[r²SCAN+SOC] triclinic Rb2SnTe3 (P-1, #2): SOC-corrected r2SCAN band gap = 1.21 eV
[r²SCAN+SOC] cubic Rb2KIrBr6 (Fm-3m, #225): SOC-corrected r2SCAN band gap = 1.79 eV
[r²SCAN+SOC] triclinic CdC2O2N2H6I2 (P-1, #2): SOC-corrected r2SCAN band gap = 3.34 eV
[r²SCAN+SOC] baddeleyite-type niobium(V) oxynitride (P21/c, #14): SOC-corrected r2SCAN band gap = 1.99 eV; vs observed: NbON (P21/c): optical gap 2.1 eV (at an unstated temperature, on a film)
[r²SCAN+SOC] C14H15N5O4 (P-1): SOC-corrected r2SCAN band gap = 1.23 eV
[r²SCAN+SOC] monoclinic C7H5FO3 (P21/c, #14): SOC-corrected r2SCAN band gap = 2.99 eV
[r²SCAN+SOC] triclinic C24H30N8O6S2 (P-1, #2): SOC-corrected r2SCAN band gap = 1.72 eV
[r²SCAN+SOC] trigonal Cs2Y2Te3Se (P3m1, #156): SOC-corrected r2SCAN band gap = 1.24 eV